cubic Cs2NaAs3O9 [P2_13], temperature: 300 / r2SCAN / lattice thermal conductivity along the c axis at 300 K (BTE, r2SCAN): 0.38 W/(m K)
BaHg2As2 [I41/amd], temperature: 300 / r2SCAN / lattice thermal conductivity along the c axis at 300 K (BTE, r2SCAN): 1.04 W/(m K)
ZnGeP2 [Pna21], temperature: 300 / r2SCAN / lattice thermal conductivity along the c axis at 300 K (BTE, r2SCAN): 38.57 W/(m K) / relative increase in r²SCAN κ_lat at T = 300 K on removing phonon-isotope scattering: 7.6 % [observed: ZnGeP2 (I-42d): thermal conductivity = 36 W/(m K) (along c, 300 K)]
delafossite copper scandium oxide [R-3m], temperature: 300 / r2SCAN / lattice thermal conductivity along the c axis at 300 K (BTE, r2SCAN): 29.09 W/(m K)
2H-WTe2 [P63/mmc], temperature: 300 / r2SCAN+rVV10 / lattice thermal conductivity along the c axis at 300 K (BTE, r2SCAN): 2.33 W/(m K)
rhombohedral ZnBe4Se5 [R3m], temperature: 300, grain: 20 / r2SCAN / lattice thermal conductivity along the c axis at 300 K (BTE, r2SCAN): 16.17 W/(m K)
triclinic NdYbHf2Si8C3N11 [P1], temperature: 300 / r2SCAN / lattice thermal conductivity along the c axis at 300 K (BTE, r2SCAN): 1.94 W/(m K)
hexagonal WSeS (tungsten sulfoselenide) [P-6m2], temperature: 300 / r2SCAN+rVV10 / lattice thermal conductivity along the c axis at 300 K (BTE, r2SCAN): 1.56 W/(m K)